| Crystal | Space group | Case | experiment | Method | Atomic volume [Å³/atom] |
|---|---|---|---|---|---|
| CsAuTe2Se | C2/c | - | - | r²SCAN | 38 |
| zirconium tantalum carbide ZrTa3C4 | I4/mmm, #139 | - | - | GGA-PBEsol | 11 |
| PbCdSTe | R3m, #160 | ε_biax = +3% in the (0001) plane | - | r²SCAN | 28 |
| rhodium silver germanide Rh2AgGe | Fm-3m, #225 | - | - | vdW-DF3-opt2 | 15 |
| plutonium copper silicide Pu2CuSi2 | C2/m, #12 | - | - | r²SCAN | 20 |
| M-fergusonite LuNbO4 | - | +2% uniaxial strain parallel to [010] | - | HSE12s+SOC | 12 |
| hexagonal La2O2S | - | - | volume = 19.70 Å³/atom (diffraction) | optB86b-vdW | 20 |
| ordered AgInTe1.5Se0.5 | C2, #5 | - | - | r²SCAN | 33 |